1. tetragonal strontium molybdate: r2SCAN+U volume 14.6 Å³/atom [measured: volume 14.71 Å³/atom (diffraction)]
2. ScY4LaO9 (space group Cm, #8): SevenNet-0 (machine-learned potential) volume 14.1 Å³/atom